Calculations on Mn2Co4Al3In3 (space group I4/mmm) with DFT-PBEsol (remark: without LO-TO splitting) yield a maximum zone-center phonon frequency (no LO-TO splitting) of 307 1/cm.

With DFT-r2SCAN, we obtain for Tl2Sr(SeO4)2 (space group R-3m) (remark: has imaginary modes; without LO-TO splitting) a maximum zone-center phonon frequency (no LO-TO splitting) of 871 1/cm.

With DFT-PBEsol, we obtain for Pb2CdSeTe2 (space group C2/m) (remark: without LO-TO splitting) a maximum zone-center phonon frequency (no LO-TO splitting) of 126 1/cm.

Calculations on MnAlPb (space group P4/nmm) with PET-OMat-S (machine-learned potential) (remark: without LO-TO splitting) yield a maximum zone-center phonon frequency (no LO-TO splitting) of 269 1/cm.

With DFT-r2SCAN, we obtain for ordered PbS0.25Se0.5Te0.25 (space group P4/mmm) (remark: without LO-TO splitting) a maximum zone-center phonon frequency (no LO-TO splitting) of 179 1/cm.

With DFT-r2SCAN, we obtain for RaP2O6 (space group P-31m) (remark: without LO-TO splitting) a maximum zone-center phonon frequency (no LO-TO splitting) of 911 1/cm.

With DFT-r2SCAN, we obtain for monoclinic Ag2Te (remark: without LO-TO splitting) a maximum zone-center phonon frequency (no LO-TO splitting) of 139 1/cm.

With SevenNet-0 (machine-learned potential), we obtain for CsSnCO3F (space group P-6m2) (remark: without LO-TO splitting) a maximum zone-center phonon frequency (no LO-TO splitting) of 1389 1/cm.

Calculations on CoAsO4 (space group C2/m) (+2.4% biaxial strain in the (100) plane, other dimensions held) with HSE06+D3(BJ) (remark: without LO-TO splitting) yield a maximum zone-center phonon frequency (no LO-TO splitting) of 699 1/cm.

In the lab, MgGeO3 (R-3) shows a highest zone-centre phonon of 719 cm⁻¹ (powder, 293 K, Raman spectroscopy). With rigid-ion Morse (force field), we obtain for MgGeO3 (space group C2/m) (remark: without LO-TO splitting) a maximum zone-center phonon frequency (no LO-TO splitting) of 886 1/cm.

With r²SCAN+rVV10, we obtain for BaSrMgAs2 (space group Cmc21) (remark: without LO-TO splitting) a maximum zone-center phonon frequency (no LO-TO splitting) of 274 1/cm.

Calculations on Sc2ZrO5 (space group Cmcm) with DFT-HSE06 (remark: without LO-TO splitting) yield a maximum zone-center phonon frequency (no LO-TO splitting) of 744 1/cm.

With DFT-r2SCAN, we obtain for BiGaO3 (space group Pc) (remark: without LO-TO splitting) a maximum zone-center phonon frequency (no LO-TO splitting) of 718 1/cm.

With DFT-r2SCAN, we obtain for Ti2In2N (space group R-3m) (remark: without LO-TO splitting) a maximum zone-center phonon frequency (no LO-TO splitting) of 560 1/cm.

Calculations on Zr3InN (space group Pm-3m) with MACE-MPA-0 (machine-learned potential) (remark: without LO-TO splitting) yield a maximum zone-center phonon frequency (no LO-TO splitting) of 331 1/cm.

Calculations on Ag3AuO2 (space group R-3m) with DFT-r2SCAN (remark: without LO-TO splitting) yield a maximum zone-center phonon frequency (no LO-TO splitting) of 551 1/cm.